{"compound": "Bi2In6Pd", "space_group": "P-62m", "method": "r2SCAN+rVV10", "field gradient Vzz (Pd) [×10²¹ V/m²]": 2.09, "field gradient's asymmetry (Pd)": 0.00, "quadrupole coupling size (Pd) [MHz]": 33.3, "highest NQR line (Pd) [MHz]": 9.99, "field gradient Vzz (Bi) [×10²¹ V/m²]": -16.0, "field gradient's asymmetry (Bi)": 0.00}
{"compound": "Ba2CaB2O6", "space_group": "C2/m", "method": "r2SCAN + SOC", "valence spin splitting [meV]": 0.00, "valence spin splitting coefficient α [eV Å]": 0.00, "conduction spin splitting [meV]": 0.00, "conduction spin splitting coefficient α [eV Å]": 0.00}
{"compound": "Ag3AsS4", "space_group": "I-42m", "method": "r²SCAN", "largest electrons' part of the Pockels coefficient [pm/V]": 4.68}
{"compound": "Sn2Ga2In7", "space_group": "C2/m", "method": "r²SCAN", "remark": "elastically unstable", "elastic constant (C11) [GPa]": 49.2, "elastic constant (C12) [GPa]": 36.5, "elastic constant (C13) [GPa]": 39.3, "elastic constant (C22) [GPa]": 46.4, "elastic constant (C23) [GPa]": 41.4, "elastic constant (C33) [GPa]": 56.2}
{"compound": "SnNd2I2", "space_group": "R-3m", "method": "r²SCAN", "remark": "4f moments left out", "net moment [μB/atom]": 0.0}
{"compound": "HgZnCuBTe4", "space_group": "I-4", "method": "MS1", "hole mass (harmonic mean over directions) [m_e]": 0.149}
{"compound": "Ga2MnBr4Cl4", "space_group": "C2/m", "method": "r2SCAN+U+rVV10", "mean Bader charge (Mn) [e]": 1.43, "mean Bader charge (Ga) [e]": 1.51, "mean Bader charge (Br) [e]": -0.50, "mean Bader charge (Cl) [e]": -0.61}
{"compound": "2H delafossite AlCuO2", "method": "GGA-PBEsol", "bulk modulus [GPa]": 182, "measured": "AlCuO2 (R-3m): bulk modulus = 200 GPa (high-pressure X-ray diffraction)"}
{"compound": "Au3Zr2Mg", "space_group": "P4/mmm", "method": "GGA-PBEsol", "resistivity from phonons at 300 K (in the basal plane) [μΩ cm]": 16.70, "resistivity from phonons at 300 K (along c) [μΩ cm]": 31.33, "electron-phonon coupling constant λ": 0.649, "electrons' mean free path at 300 K [nm]": 5.171}
{"compound": "InPd8Mn2", "space_group": "C2/m", "method": "r²SCAN", "bulk modulus [GPa]": 158}
{"compound": "cubic BiBaO3", "space_group": "Fm-3m", "method": "r²SCAN", "electrons per atom (filled shells, O 2p)": 5.1, "band centre from the Fermi level (filled shells, O 2p) [eV]": -3.26}
{"compound": "C8H7N3", "space_group": "P21/c", "method": "r2SCAN+rVV10", "electrons per atom (filled shells, C 2p)": 2.8, "band centre from the valence band top (filled shells, C 2p) [eV]": -4.54, "electrons per atom (filled shells, H 1s)": 0.7, "band centre from the valence band top (filled shells, H 1s) [eV]": -6.01, "electrons per atom (filled shells, N 2p)": 3.4, "band centre from the valence band top (filled shells, N 2p) [eV]": -3.93}
{"compound": "RuBi4I2", "space_group": "I4/m", "method": "HSE06 + SOC", "undoped Seebeck coefficient (a, 600 K) [μV/K]": -490, "undoped Seebeck coefficient (a, 900 K) [μV/K]": -383, "undoped Seebeck coefficient (c, 600 K) [μV/K]": -459, "undoped Seebeck coefficient (c, 900 K) [μV/K]": -358}
{"compound": "NiLaCaO4", "space_group": "I4mm", "method": "HSE", "calculated band gap [eV]": 0.0}
{"compound": "MnNb3O6", "space_group": "C2/m", "method": "r2SCAN+U", "bulk over shear modulus": 2.32, "longitudinal sound speed [km/s]": 7.12, "transverse sound speed [km/s]": 3.73, "mean sound speed [km/s]": 4.17, "Debye temperature [K]": 545, "minimum lattice thermal conductivity [W/(m K)]": 1.6}
{"compound": "InCu2Ca8", "space_group": "C2/m", "method": "r²SCAN", "plasma frequency [eV]": 2.30, "rms Fermi velocity [×10⁵ m/s]": 3.28, "resistivity times mean free path [×10⁻¹⁶ Ω m²]": 32.4, "lowest plasma frequency [eV]": 2.11, "highest plasma frequency [eV]": 2.43, "resistivity times mean free path along best axis [×10⁻¹⁶ Ω m²]": 30.5}